Simulation summary

AuAl3S5 in P21/m, no spin by r²SCAN+rVV10 => theoretical density 4.26 g/cm^3, cohesion energy 4.43 eV/atom
magnesium germanium nitride in Cm, monoclinic, Mg antisite on the Ge site (Mg_{Ge}), site 2a at 0.75 0 0.27 by r²SCAN with HSE06 band edges (remark: further charges may be stable) => free-to-bound emission linewidth at 300 K (electron capture in charge state -1) 0.48 eV
BaIr4Ge6(001) surface in I-42m, tetragonal, 9.0 Å film by r2SCAN meta-GGA => surface energy 1.01 J/m²
SrZrP2 in R-3m, rhombohedral by r2SCAN meta-GGA => CIELAB lightness L* 69, color coordinate a* -1, CIELAB yellow-blue coordinate b* 20, chroma C* 20
Al8C3N4 in R-3m by r2SCAN meta-GGA => V/N 11.0 Å³/atom; vs observed: volume 10.93 Å³/atom (diffraction)
TiNiP in P-62m, hexagonal by r2SCAN meta-GGA => reflectance (λ = 450 nm) 51 %, reflectance (λ = 550 nm) 46 %, reflectance (λ = 633 nm) 46 %, reflectance (λ = 650 nm) 45 %
ZrTiPt in Imma, orthorhombic by DFT (PBEsol) => V/N 17.4 Å³/atom
CsInBr3(010) surface in P-1, triclinic, 15.0 Å film by DFT (PBEsol) => CBM depth below vacuum 3.05 eV
Mn3Al10 in P63/mmc, hexagonal, isolated As solute atom by r2SCAN meta-GGA (remark: it replaces Al; with a chemical potential of -0.1 eV for the replaced atom) => enthalpy of solution from the pure element 0.32 eV
RbCaSbBr6 in P312 by PBEsol0 => calculated minimum vertical band gap 4.552 eV
LaY2ScSe6 in R3, rhombohedral by r²SCAN+rVV10 => rms thermal displacement of La atoms parallel to c at 298 K 0.119 Å, rms thermal displacement of La atoms normal to the c axis at 298 K 0.111 Å, rms thermal displacement of Y atoms parallel to c at 298 K 0.107 Å, rms thermal displacement of Y atoms normal to the c axis at 298 K 0.101 Å, rms thermal displacement of Sc atoms parallel to c at 298 K 0.107 Å, rms thermal displacement of Sc atoms normal to the c axis at 298 K 0.103 Å
MoMnPt6 in P4/mmm, tetragonal by r²SCAN+DMFT at 600 K with a fixed double counting, paramagnetic => energy gap from paramagnetic DMFT 0.0 eV, largest single-axis instantaneous local moment from dynamical mean-field theory 4.17 Bohr magnetons, largest long-lived local moment along one axis in paramagnetic DMFT 4.08 Bohr magnetons
TiGeO4 in I-4, tetragonal, +1.5% biaxial strain in the (001) plane by HSE06 hybrid DFT => cell length a 5.710 Å, c lattice constant 8.051 Å, theoretical density 2.334 g/cm^3, average nearest-neighbor distance 1.743 Å, minimum first-shell distance around O 1.734 Å, maximum distance from O to its first-shell neighbors 1.792 Å
distrontium cerate(010) surface in Pbam, orthorhombic by r2SCAN meta-GGA => surface energy 0.97 J/m²
MgGa2SnAs4 in I-42m, tetragonal, As-site C (C_{As}) by DD-RSH-CAM => acceptor ionization energy (1−/0) 0.03 eV, (1−/0) thermodynamic transition level below the conduction band edge 1.29 eV
GdCuO3 in R-3c by r2SCAN meta-GGA => Cu quadrupolar coupling magnitude 1.64 MHz, highest ν_NQR(Cu) 0.820 MHz, EFG tensor eigenvalue Vzz for O 11.0 ×10²¹ V/m², asymmetry parameter η of the O EFG tensor 0.07, O quadrupolar coupling magnitude 6.83 MHz, highest ν_NQR(O) 2.05 MHz
InSn2SbO8 in C2/m, monoclinic by r2SCAN meta-GGA => enthalpy of formation -1.79 eV/atom
La2Co2Sn in Cmmm, orthorhombic by r2SCAN meta-GGA => g(EF) 0.62 per eV per atom
Ac3NpP2N8 in P-3m1, trigonal by r2SCAN meta-GGA => in-plane (ab) electron effective mass 2.4 m_0
MgHg4S5 in I-4m2, tetragonal by r²SCAN+rVV10 => bulk elastic modulus 62 GPa
La3RhAl3Sn2(10-10) surface in P-62m, hexagonal, 19.3 Å film by HSE06 hybrid DFT => work function φ 3.09 eV
Ti3VC3N in Amm2, orthorhombic by DFT (PBEsol) => lowest zone-center optical phonon frequency (negative if imaginary) 217.6 cm⁻¹, total EPC strength λ 0.444, electronic MFP λe (T = 300 K) 5.490 nm
Cd0.1875Mg0.8125S/Hg0.125Mg0.875S on ZnSe(001) by HSE06+SOC => electron barrier from the first layer into the second layer -0.330 eV, hole barrier from the first layer into the second layer -0.143 eV, calculated band gap Eg of the first layer 3.888 eV, calculated band gap Eg of the second layer 3.415 eV
TiTa2Fe3 in P4/mmm by PBEsol+DMFT => largest long-lived d-shell local moment in the paramagnetic state 0.804 Bohr magnetons, highest instantaneous on-site magnetic moment of the d electrons 1.819 Bohr magnetons